First-principles data

## triclinic WV4Cu3O16 [P-1, no. 2]
r2SCANh results
remark: the magnetic order is undecided
largest atomic moment: 0.74 μB
magnetisation: 0.05 T
lead of parallel spins over the best other order: -3 meV per magnetic atom

## cubic AlCo6Ge [Fm-3m, no. 225]
r²SCAN results
largest atomic moment: 1.66 μB
magnetisation: 1.19 T
size of the spin polarisation at Fermi level: 49 %
lead of parallel spins over the best other order: 62 meV per magnetic atom

## monoclinic Zr28Ti8CoIn8Pb8C20Bi3 [Cm, no. 8]
r²SCAN results
remark: the magnetic order is undecided
largest atomic moment: 1.98 μB
magnetisation: 0.01 T
size of the spin polarisation at Fermi level: 8 %
lead of parallel spins over the best other order: -4 meV per magnetic atom

## monoclinic AgCrS2O8 [C2/m, no. 12]
r2SCAN+U results
largest atomic moment: 2.43 μB
magnetisation: 0.00 T
lead of parallel spins over the best other order: -3 meV per magnetic atom

## tetragonal Mn2CaP2 [I4/mmm, no. 139]
r²SCAN results
largest atomic moment: 3.52 μB
magnetisation: 0.00 T
lead of parallel spins over the best other order: -308 meV per magnetic atom
experiment: Mn2CaP2 (P-3m1): ordered moment = 4.2 μB (for Mn, give or take 0.5, at a low temperature, by neutron diffraction, on a single crystal)

## tetragonal VSnO4 [I41md, no. 109]
r2SCAN+U results
largest atomic moment: 0.84 μB
magnetisation: 0.00 T
lead of parallel spins over the best other order: -1 meV per magnetic atom

## Fe15In(CO3)16 [P-1]
r2SCAN+U results
largest atomic moment: 3.52 μB
magnetisation: 0.04 T
lead of parallel spins over the best other order: -5 meV per magnetic atom

## monoclinic Ga3Ni2LiO7 [C2/m, no. 12]
r2SCAN+U results
largest atomic moment: 1.62 μB
magnetisation: 0.00 T
size of the spin polarisation at Fermi level: 0.00 %
lead of parallel spins over the best other order: -44 meV per magnetic atom

## tetragonal ScCu3S4 [I-42m, no. 121]
r²SCAN results
largest atomic moment: 0.29 μB
magnetisation: 0.13 T
size of the spin polarisation at Fermi level: 10 %
lead of parallel spins over the best other order: 8 meV per magnetic atom

## Fe2P3O10Cl [Pmn21]
r²SCAN results
largest atomic moment: 3.85 μB
magnetisation: 0.00 T
lead of parallel spins over the best other order: -17 meV per magnetic atom

## monoclinic MnCaO2Cl [C2/m, no. 12]
r²SCAN results
largest atomic moment: 3.14 μB
magnetisation: 0.00 T
lead of parallel spins over the best other order: -83 meV per magnetic atom

## monoclinic FeLa2S4 [C2/m, no. 12]
r2SCAN+rVV10 results
largest atomic moment: 3.25 μB
magnetisation: 0.00 T
lead of parallel spins over the best other order: -42 meV per magnetic atom